First-principles data

With r2SCAN, we obtain for Mg2CdZnS4 [I-42m] an rms vibrational amplitude of sulfur in the c direction at 298 K of 0.102 Å and an rms vibrational amplitude of sulfur in a direction perpendicular to c at 298 K of 0.103 Å.

When unstrained C1 S14 (R-3m) is measured, a = 10.668, c = 11.551 Å (diffraction). With HSE06+D3, we obtain for C1 S14 [R-3m, no. 166] (-1.5% biaxial strain in the (0001) plane) an a of 10.88 Å, a lattice parameter c of 11.99 Å, a mass per unit volume of 1.867 g/cm³, an average nearest-neighbor distance of 1.938 Å, a shortest C nearest-neighbour distance of 1.542 Å and a distance from C to its farthest first-shell neighbor of 1.542 Å.

With r2SCAN, we obtain for Fe6Ni5Pd [Cmmm] (remark: metallic, and in good metals electrons carry most of the heat) a bulk modulus divided by modulus of rigidity of 2.46, a longitudinal sound velocity of 5.81 km s⁻¹, a transverse wave speed cT of 2.98 km s⁻¹, a Debye velocity of 3.34 km s⁻¹, a TD of 439 K and a minimum lattice contribution to the thermal conductivity of 1.3 W m⁻¹ K⁻¹.

Calculations on the point defect Sb_Sn (site 2 of 2) in Ag1 Cu5 Sn2 [Pmm2, no. 25] (25% Sb) with HSE06 yield an electronic DOS in a window of about ±0.4 eV centered on the Fermi energy of 0.188 states/eV per atom.

With r²SCAN+SOC, we obtain for ordered Hf0.5Ti0.5Pd3 [P4/mmm, no. 123] (1 + 1 superlattice) (remark: doubtful: it includes the strain energy of another functional's geometry) a formation energy of -0.76 eV/atom.

With r²SCAN+rVV10, we obtain for tetragonal AgLaOS(001) deposited on tetragonal CaO2(001) a shortest interatomic distance across the interface of 2.39 Å.

Calculations on Fe2 O9 Sr3 Y1 [P-3m1, no. 164] with r²SCAN+U yield a strontium 4d density of states at the Fermi energy per eV per strontium atom of 0.003, an yttrium 4d density of states at the Fermi energy per eV per yttrium atom of 0.044, an iron 3d density of states at the Fermi energy per eV per iron atom of 0.22 and an oxygen 2p density of states at the Fermi energy per eV per oxygen atom of 0.16.

Calculations on tetragonal V8N(110) deposited on orthorhombic Ba2PdF6(100), lattice match 2 with r²SCAN+rVV10 yield a shortest interatomic distance across the interface of 2.00 Å and an interface dipole potential of -0.946 eV.

With PBEsol, we obtain for Au1 In1 Ni2 [P4/mmm, no. 123] (on the lattice of Pd2AuIn) a ρ0λ within the basal plane of 31.91 10⁻¹⁶ Ω m² and a ρ0λ along c of 20.53 10⁻¹⁶ Ω m².

Calculations on O2 Se2 Sn1 Sr2 [C2/m, no. 12] with r2SCAN yield a root-mean-square displacement of oxygen atoms along a at 298 K of 0.080 Å, an rms displacement of O along the b axis at 298 K of 0.099 Å, an rms vibrational amplitude of oxygen in the c direction at 298 K of 0.102 Å, a root-mean-square displacement of selenium atoms along a at 298 K of 0.105 Å, an rms displacement of Se along the b axis at 298 K of 0.101 Å and an rms vibrational amplitude of selenium in the c direction at 298 K of 0.093 Å.

With r²SCAN+rVV10, we obtain for amorphous Bi58Pb21Te21 oxide (remark: a learned potential made the glass) a mass density ρm of 7.846 g/cm³, a Young's modulus E of 33.930 GPa, an average coordination number of the cations of 4.750, a mean bond length of 2.261 Å and a ΔEf of -1.243 eV/atom.

Calculations on amorphous Si0.57Al0.43O1.027N0.506 with a learned potential yield a ρ_mass of 2.767 g/cm³, a number density of 82.544 atoms/nm³ and an average coordination number of the cations of 4.122.

Calculations on PdSb deposited on ZnTe(001) with r2SCAN yield a specific interfacial energy of 0.74 J m⁻².

With r2SCAN, we obtain for sodalite-type Li4Be3(PO4)3Br (remark: signs depend on the cell's orientation) a piezoelectric coefficient d14 of 2.0 pC/N.

Calculations on As1 Mn3 O8 [P63mc, no. 186] with r²SCAN+U yield an absolute value of the nuclear quadrupole coupling constant of arsenic of 9.83 MHz and a highest-frequency As NQR line of 4.91 MHz.

Calculations on In1 La3 Ni1 Rh2 Sn2 [Amm2, no. 38] with r2SCAN yield a resistivity–mean free path product along the worst axis of 27.5 ×10⁻¹⁶ Ω m².

With r2SCAN, we obtain for Ca1 Cu1 P2 [Cmcm, no. 63] a resistivity–mean free path product along the worst axis of 159 ×10⁻¹⁶ Ω m².

Calculations on Au3 Ba2 Rh1 Sn4 [P-4m2, no. 115] with r2SCAN yield a Ba-site Vzz of 1.64 ×10²¹ V/m², a barium electric field gradient (EFG) asymmetry parameter of 0.24, an absolute value of the nuclear quadrupole coupling constant of barium of 9.36 MHz, a highest-frequency Ba NQR line of 4.72 MHz, a Rh-site Vzz of 3.14 ×10²¹ V/m² and a rhodium electric field gradient (EFG) asymmetry parameter of 0.00.

With r²SCAN+U, we obtain for Ca1 La1 O4 Ti1 [Aem2, no. 39] a largest spin magnetic moment in an atom-centered sphere of 0.63 Bohr magnetons.

With r2SCAN, we obtain for K1 Li1 O6 P2 [P21/c, no. 14] a Bader volume averaged over K sites of 20.9 Å³, a Bader volume averaged over Li sites of 3.1 Å³, a Bader volume averaged over P sites of 2.9 Å³ and a Bader volume averaged over O sites of 18.0 Å³.

With HSE06, we obtain for Ba4 Ga2 Ge1 Ir4 Si1 [I4mm, no. 107] a V/N of 27.2 A^3/atom.

Calculations on C12H11ClO4S [P-1, no. 2] with r²SCAN+rVV10 yield a m*_DOS (electrons) of 2.8 m_e, a 300 K effective density of conduction-band states NC of 1.2e+20 cm^-3, a spacing of the two lowest CBs of 0.26 eV, a mh of 6.1 m_e, a valence-band density-of-states effective mass of 6.1 m_e and an effective valence band density of states (300 K) of 3.8e+20 cm^-3.

Calculations on ordered In0.5Al0.5N [Pna21, no. 33] with r2SCAN yield a √⟨u²⟩ per Cartesian component for In at 0 K of 0.033 Å, a √⟨u²⟩ per Cartesian component for Al at 0 K of 0.042 Å and a √⟨u²⟩ per Cartesian component for N at 0 K of 0.050 Å.

With PBEsol, we obtain for Al1 Co1 Ti1 [I4mm, no. 107] an electron-phonon resistivity at 300 K of 38.9 micro-ohm cm.

Calculations on Cr1 Gd1 N1 O1 [Pca21, no. 29] with r2SCAN yield a m*_DOS (electrons) of 2.5 m_e, a 300 K effective density of conduction-band states NC of 9.8e+19 cm^-3, an energy of the next same-spin conduction band above the lowest conduction band of 0.14 eV, a mh of 3.6 m_e, a valence-band density-of-states effective mass of 6.8 m_e and an effective valence band density of states (300 K) of 4.4e+20 cm^-3.

Calculations on Bi1 O4 Sc1 [Cmmm, no. 65] with r2SCAN yield a mean polar LO phonon energy of 69 meV.

Calculations on Sc8ZrN6 [R-3] with r2SCAN yield a modulus of elasticity in shear of 78 GPa and an elastic modulus of 197 GPa.

Calculations on a (011)-oriented surface of Ag2 Al1 F6 [P21/c, no. 14] (top layer F, then AgF, F and AgF2) with r2SCAN yield a direction-averaged surface stress (tensile positive) of 0.1 N/m.

Calculations on R-3m B6O(01-12) on R-3c Ga2O3(01-12) with r²SCAN+rVV10 yield a separation work of 3.30 J m⁻², a shortest interatomic distance across the interface of 1.45 Å and an interface dipole potential of 2.13 eV.

With r2SCAN, we obtain for BaMg10Au2 [Fmmm] a N(EF) including spin-orbit coupling of 0.52 per eV per atom.

Calculations on C3 N2 Ti6 [C2/m, no. 12] with r2SCAN yield a mean Ti on-site force constant of 275 N/m, a mean C on-site force constant of 274 N/m and a mean N on-site force constant of 231 N/m.

With r2SCAN, we obtain for F4 K1 Pr1 [Pnma, no. 62] a vib. free energy (50 K) of 42 meV atom⁻¹, a vib. free energy (100 K) of 39 meV atom⁻¹, a vib. free energy (200 K) of 26 meV atom⁻¹, a vib. free energy (298 K) of 3 meV atom⁻¹, a vib. free energy (600 K) of -110 meV atom⁻¹ and a vib. free energy (1000 K) of -317 meV atom⁻¹.